When orthorhombic C3S2 (space group Cmce) is calculated with DFT-HSE06, the computed Eg^dir is 2.51 eV. When monoclinic ordered InTe0.25S0.75 (space group Pm) is calculated with DFT-PBEsol, the mass per unit volume is 5.611 g/cm^3, the mean distance to the closest neighbouring atom is 2.573 Å, the a-axis lattice constant is 4.565 Å, the lattice constant b is 4.061 Å, the c lattice constant is 10.90 Å and the β (conventional cell) is 90.85 deg. We ran OFR2 on CsRbAuF6 (space group Cm) and found that its computed bandgap energy is 0.0 eV. When GdErB3C2 (space group Amm2) (1 + 1 superlattice) is calculated with DFT-PBEsol, the average distance d_avg from Er to the 10 nearest atoms is 2.624 Å. When rhombohedral AgInSe2 (space group R-3m) is calculated with DFT-HSE06, the computed bandgap energy is 0.1 eV. As measured, AgInSe2 (chalcopyrite, I-42d) has a band gap of 1.23 eV (100 K, optical absorption). When RbAgThS3 (space group Cmcm) is calculated with r2SCAN+rVV10, the elastic constant C44 is 11.7 GPa, the elastic constant C55 is 27.2 GPa and the elastic constant C66 is 18.5 GPa. We ran DFT-r2SCAN on tetragonal PtInGe (space group P4/nmm) and found that its per-atom electron population of the occupied Ge(4s) states is 1.5, its band center ε_4s − EF of occupied Ge states is -8.56 eV, its per-atom electron population of the occupied Ge(4p) states is 2.5 and its band center ε_4p − EF of occupied Ge states is -3.96 eV. We ran DFT-r2SCAN on cubic Yb4As3 (space group I-43d) and found that its ε2^inter(3 eV) is 16 and its ε2^inter(5 eV) is 7.6. We ran r2SCAN+rVV10 with HSE06 band edges on the ThS2 (001) (Pnma)/Ag2ZnSnS4 (110) (I-42m) heterojunction and found that its ΔEv (ThS2 relative to Ag2ZnSnS4) is 0.139 eV and its ΔEc (ThS2 relative to Ag2ZnSnS4) is 0.462 eV. When orthorhombic YZnAl (space group Ima2) is calculated with DFT-r2SCAN, the formation energy is -0.5 eV atom⁻¹. We ran G0W0+BSE on triclinic C6H8Al2O4 (space group P-1) (+1% uniaxial strain along [001]) and found that its binding energy of the lowest zero-momentum exciton is 1.387 eV, its lowest optically allowed excitonic transition energy is 4.412 eV and its index of refraction n at a wavelength of 589 nm accounting for electron-hole attraction is 1.775. When tetragonal RbPb2F5 (space group I4/mmm) is calculated with DFT (LDA), the electron effective mass m* is 0.46 mₑ.